First-principles data

CaZrSe3 in P2/m
functional: r²SCAN
average volume per atom: 28.3 Å³/atom

Li2BeGeSe4 in I-4
functional: PET-OMAD-S (machine-learned potential)
average volume per atom: 21.3 Å³/atom

BaMgP2O7 in P21/c
functional: r²SCAN
average volume per atom: 13.6 Å³/atom
measured: volume 13.47 Å³/atom (diffraction)

WS2 in P-6m2
functional: r2SCAN+rVV10
average volume per atom: 19.8 Å³/atom
measured: WS2 (R3m): volume 17.74 Å³/atom (diffraction)

ordered SnSi1.5Ge0.5C2 in R3m, at 6 GPa
functional: PBEsol
average volume per atom: 13.8 Å³/atom

TiMnRu2 in Fm-3m
functional: r²SCAN
average volume per atom: 14.0 Å³/atom

K2PbSe2O8 in R-3m
functional: PBEsol
average volume per atom: 15.2 Å³/atom

Na5H4F in R-3m, biaxially strained by -0.5% in the (0001) plane
functional: r²SCAN
average volume per atom: 13.1 Å³/atom

Bi2AsS2 in C2/m
functional: rev-vdW-DF2
average volume per atom: 25.8 Å³/atom

Sr4IrAg3 in R-3m
functional: HISS
average volume per atom: 28.6 Å³/atom

cubic diamond (C)
functional: PET-MAD-S 1.6 (machine-learned potential)
average volume per atom: 5.6 Å³/atom
measured: volume 5.67 Å³/atom (diffraction)

SrBi2ZrO6 in R3, at 2 GPa
functional: SevenNet-0 (machine-learned potential)
average volume per atom: 15.9 Å³/atom

YPdAs in P63mc
functional: TPSS
average volume per atom: 19.8 Å³/atom

Pd8Bi4Se in Pmm2
functional: r²SCAN
average volume per atom: 19.4 Å³/atom

CaCu4Ga in P-6m2
functional: r²SCAN
average volume per atom: 15.3 Å³/atom

body-centered tetragonal In, -1% [001] uniaxial strain
functional: r²SCAN
average volume per atom: 26.1 Å³/atom
measured: unstrained In (I4/mmm): volume 25.49 Å³/atom (diffraction)

Ta4VMo5 in P4/mmm
functional: r²SCAN
average volume per atom: 16.2 Å³/atom

Ca3Ag2Ga9 in Immm
functional: r²SCAN
average volume per atom: 19.2 Å³/atom

VWHf2C4 in R-3m
functional: MACE-MPA-0 (machine-learned potential)
average volume per atom: 11.0 Å³/atom

LaLuNb2O8 in Cm, biaxially strained by -2% in the (001) plane
functional: r²SCAN
average volume per atom: 13.1 Å³/atom

FeScTaO5 in P21
functional: r2SCAN+U
average volume per atom: 12.9 Å³/atom

NiPdZn10 in Imm2, +0.75% [010] uniaxial strain
functional: HSE06
average volume per atom: 14.1 Å³/atom

BeZrIrAl in P-43m
functional: r²SCAN
average volume per atom: 15.1 Å³/atom

YTh2Sn2S3 in I4/mmm
functional: r2SCAN+rVV10
average volume per atom: 23.8 Å³/atom